1. Cs₂Li₄SbAs [Pmm2]: r2SCAN+rVV10 effective mass of electrons 0.29 m0
2. ZrSnO₃ [R-3]: G0W0 with spin-orbit coupling calculated E_gap 3.87 eV
3. RbTlS [Pnma]: r2SCAN+rVV10 shifted to the HSE06 gap long-wavelength refractive index 2.32, clamped-ion dielectric permittivity ε(∞) 5.39, 589 nm refractive index 2.51, long-wavelength birefringence 0.048, double refraction for 589 nm light 0.042, direct absorption edge (α = 1 μm⁻¹) 2.81 eV
4. zincospiroffite (Zn₂Te₃O₈): G0W0 with spin-orbit coupling calculated E_gap 5.43 eV; vs experimental value: band gap = 3.75 eV (single crystal, optical absorption)
5. Cu6GeMoS8 [P63mc], at 300 K: DFT-r2SCAN third-order force as a percentage of the second-order force for classical thermal displacements 20, percent of heat-carrying phonon scattering due to four-phonon processes 12, percentage of lattice thermal conductivity from wave-like tunnelling 2
6. Sr₂CaAg [Pnma]: DFT-r2SCAN absolute value of eQV_zz/h at the calcium nucleus 1.72 MHz, frequency of the uppermost Ca NQR line 0.367 MHz, main component Vzz of the EFG tensor at Ag -3.72 ×10²¹ V/m², EFG asymmetry (Ag) 0.92
7. Zr3Ir2PdZnGa2 [Amm2]: DFT-r2SCAN unscreened intraband plasma energy 3.39 eV, smallest principal Drude plasma energy ħω_p 2.18 eV, position of the lowest plasmon resonance 15.84 eV, solar absorptance αs (opaque) 45 %, visible light transmission (VLT) through a 10 nm film 18 %, spectral width of the hyperbolic regime 0.00 eV
8. ZrNbAlC [P63mc]: DFT-HSE06 (remark: doubtful: it includes the strain energy of another functional's geometry) enthalpy of formation -0.74 eV atom⁻¹